Sn3ZnMg3 in Cmmm, no. 65 / r2SCAN / energy width ΔE of the hyperbolic window 0.00 eV / mean interband ε″ (800–2500 nm) 43
Sn2Li2S3 in C2/m, no. 12 / r2SCAN shifted to the HSE06 gap / long-wavelength refractive index 2.97 / high-frequency dielectric constant ε∞ 8.80 / refractive index at 589 nm 3.58 / Δn (long-wavelength limit) 0.429 / birefringence Δn at 589 nm 0.869 / optical absorption edge at 1 μm⁻¹ (direct transitions only) 1.53 eV
Ba2Pd3 in Cmce / r2SCAN / K0 57 GPa
Li4TeO5 in P-1 / r2SCAN / K0 83 GPa
MgScAlO4 in P2/m / a learned potential, Reuss's bound at 300 K, on a structure that the potential relaxed and DFT didn't / MLFF Reuss bound on the bulk modulus at room temperature 175.1 GPa; vs experimental value: MgScAlO4 (rhombohedral YbFe2O4-type layered, R-3m): bulk modulus = 143 GPa (300 K, high-pressure synchrotron powder XRD)
Pt2ZrSc3 in Pmc21, no. 26 / r2SCAN / unscreened Drude plasma energy 2.39 eV / lowest unscreened intraband plasma energy over electric-field directions 2.18 eV / position of the lowest plasmon resonance 13.51 eV / fraction of incident sunlight absorbed by an opaque specimen 49 % / visible light transmittance of a 10 nm film 28 % / energy width ΔE of the hyperbolic window 0.00 eV
Sc3AgO in I4/mcm / r2SCAN / 3d orbital population per Sc atom (occupied states) 1.8 / normalized first moment of the occupied Sc 3d projected density of states about EF -1.88 eV / 4d orbital population per Ag atom (occupied states) 9.7 / normalized first moment of the occupied Ag 4d projected density of states about EF -5.30 eV / 2p orbital population per O atom (occupied states) 5.0 / normalized first moment of the occupied O 2p projected density of states about EF -6.86 eV
Tutton salt Rb2Mn(SeO4)2·6H2O / r2SCAN+U / nearest-neighbour H–O distance 0.98 Å / nearest-neighbour Se–O distance 1.64 Å / nearest-neighbour Mn–O distance 2.14 Å / nearest-neighbour Rb–O distance 2.89 Å
Ti3CaO7 in Pnma, no. 62 / a hybrid's calculation of manganese's light (HSE06 ΔSCF on r2SCAN+U's structure, scaled to measurement) / emission energy Eem of Mn²⁺ 1.955 eV
strontium amide (Sr(NH2)2) in P21/c, no. 14 / r2SCAN / average phonon frequency of the Sr atoms 123 cm⁻¹ / average phonon frequency of the N atoms 401 cm⁻¹ / average phonon frequency of the H atoms 1531 cm⁻¹
AlCr4 in R-3m, no. 166 / r2SCAN / shear modulus 124 GPa / elastic modulus 273 GPa
BiCu3Mg2 in R-3m, no. 166 / HISS / cell volume per atom 19 Å^3/atom
SnY4Te3 in I4/mmm, no. 139 / r2SCAN+rVV10 / K0 65 GPa
Ga2Er in P6/mmm, no. 191 / r2SCAN / interband part of Im ε(ω) at a photon energy of 0.5 eV 10 / interband part of Im ε(ω) at a photon energy of 0.75 eV 8.6 / interband part of Im ε(ω) at a photon energy of 1 eV 6.9 / interband part of Im ε(ω) at a photon energy of 1.25 eV 8.9 / interband part of Im ε(ω) at a photon energy of 1.5 eV 14 / interband part of Im ε(ω) at a photon energy of 2 eV 17
SnCo4Se8 in F-43m, no. 216 / r2SCAN / stiffness coefficient c11 94.0 GPa / stiffness coefficient c12 54.3 GPa / stiffness coefficient c44 43.1 GPa
Bi2SbTe3 in P-3m1, no. 164 / r2SCAN+rVV10 / DOS at EF 0.016 per eV per atom
Sn5InCo3 in P6/mmm, no. 191 / r2SCAN / L* 85 / colour parameter a* 0.00 / b* coordinate in CIELAB colour space 4 / chroma (C*ab) 4
InScMn2O6 in R3, no. 146 / r2SCAN+U / energy separation between the spin-up and spin-down valence band maxima 2.04 eV / energy separation between the spin-up and spin-down conduction band minima 1.39 eV
Hf2CrMg3N6 in C2/m, no. 12 / r2SCAN with spin–orbit coupling / spin part of the magnetisation 0.18 T
orthorhombic Y2Mo3O12 in Pbcn / r2SCAN / K0 31 GPa
La5Sb3Br in P63/mcm / r2SCAN / SC transition temperature (mu star = 0.10) 0.22 K / SC transition temperature (mu star = 0.16) 0.00 K
P63/mmc SrIn2P2(0001) on P-3m1 SrMg2N2(0001) / r2SCAN+rVV10 with HSE06 band edges / valence-band offset (SrIn2P2 minus SrMg2N2) 1.03 eV / conduction-band offset (SrIn2P2 minus SrMg2N2) -0.91 eV
monoclinic gallia, fluorine–tin complex (F_O–Sn_Ga) / PBE0 / E_bind for (F_O-Sn_Ga)[2+] formed from F_O[+] + Sn_Ga[+] (positive means attraction) -0.77 eV
film of fcc nickel(100) on aragonite-type neodymium orthoborate (101) / r2SCAN+rVV10 (remark: this method failed a lab check: work of separation) / ideal work of separation (W_sep) 1.36 J/m²